The electron affinity of potassium is 48 kJ/mol. The electron affinity of calcium is 2.4 kJ/mol. For scandium, the electron affinity is 17 kJ/mol. What is the electron affinity of titanium? It is 7.3 kJ/mol.